Simulation summary

compound	space group	case	method	volume per atom [Å³ per atom]	measured
Au14ZnSn	P4/mmm	-	r²SCAN	17.6	-
CdSr4	Pm-3m, #221	-	PBEsol	50.6	-
As3BiGa4	Amm2, #38	Amm2 ordering	SevenNet-0 (machine-learned potential)	25.8	-
CeGe2MnNi	I-4m2, #119	-	PBEsol	16.7	-
FeGa5U	P4/mmm, #123	-	MACE-MPA-0 (machine-learned potential)	17.6	-
arsenolite (As4O6)	-	-	r²SCAN	17.7	volume 16.97 Å³/atom (295 K, diffraction)
Ga2O3	R-3, #148	pressurized to 6 GPa	rMS-RPBEl	10.1	Ga2O3 (C2/m) at ambient pressure: volume 10.44 Å³/atom (273 K, diffraction)
C15 Ni2Sc	-	-	r²SCAN	13.4	volume 13.72 Å³/atom (diffraction)
HfMnRhRu	F-43m, #216	-	PET-OMat-S (machine-learned potential)	15.5	-
MnCo4Pt	P2/m	-	PBEsol	11.7	-
hexagonal Ga2S3	P61, #169	under biaxial strain of +2% in the (0001) plane	MACE-MPA-0 (machine-learned potential)	23.7	unstrained Ga2S3 (Cc): volume 21.34 Å³/atom (294 K, diffraction)
Al2BGaP4	Imm2, #44	-	MACE-MPA-0 (machine-learned potential)	18.2	-
Sc8PdIn3	P63mc	-	r²SCAN	22.5	-
AgAl3Cu	Imm2, #44	-	r²SCAN	15.1	-
AlIn2N7Sc4	R3m, #160	-	PBEsol	11.2	-
Al4O5	P-1	-	r²SCAN	9.4	-
Ru	-	-	rMS-RPBEl	13.5	volume 13.57 Å³/atom (diffraction)
GeO2	I41/amd	-	optB88-vdW	11.0	GeO2 (P42/mnm): volume 9.26 Å³/atom (diffraction)
C9H5F3MoO3	P1, #1	pressurized to 4 GPa	r2SCAN+D3(BJ)-ATM	9.9	C9H5F3MoO3 (P1) at ambient pressure: volume 12.06 Å³/atom (123 K, diffraction)
Co2NiPd6	Fmmm, #69	under biaxial strain of +1.5% in the (001) plane	r²SCAN	14.0	-
P2PtSr8	C2/m, #12	-	r²SCAN	40.1	-
B8Pd15Ru	Cm, #8	-	r²SCAN	12.6	-
O6PuRb3Y2	C2/m, #12	-	r²SCAN	17.6	-
K2ZnSn2Se6	P4/ncc	-	BEEF-vdW	32.7	volume 29.55 Å³/atom (293 K, diffraction)
FInRa2Sb2	P42/mcm, #132	-	r²SCAN	35.2	-
O6Pb2SnTi	Fm-3m, #225	-	SevenNet-l3i5 (machine-learned potential)	13.3	-
AgPdSe3	C2/m, #12	-	r²SCAN	21.9	-
AlPS2Se2	P1, #1	-	r2SCAN+D3(BJ)	24.0	-
CuO6PdTe	C2/c, #15	-	r²SCAN	11.2	-
Sn	R-3m, #166	-	optB86b-vdW	27.2	Sn (I41/amd): volume 27.06 Å³/atom (298 K, diffraction)
C12H9AuCl3N3	P-1, #2	-	r2SCAN+rVV10	11.9	-
MgPbSe2	P-3m1, #164	-	vdW-DF3-opt2	24.9	-